crystal	space group	functional	result	observed
C3H9ClSi	P21/m	PET-MAD-S 1.6+D3(BJ) (machine-learned potential)	volume per atom 10.7 Å³ per atom	volume = 11.72 Å³/atom (157 K, diffraction)
La3PbI3	#214	r2SCAN+rVV10	plasma frequency ω_p 1.64 eV; RMS Fermi velocity 2.96 ×10⁵ m/s; ρ·λ 58.2 ×10⁻¹⁶ Ω m²	-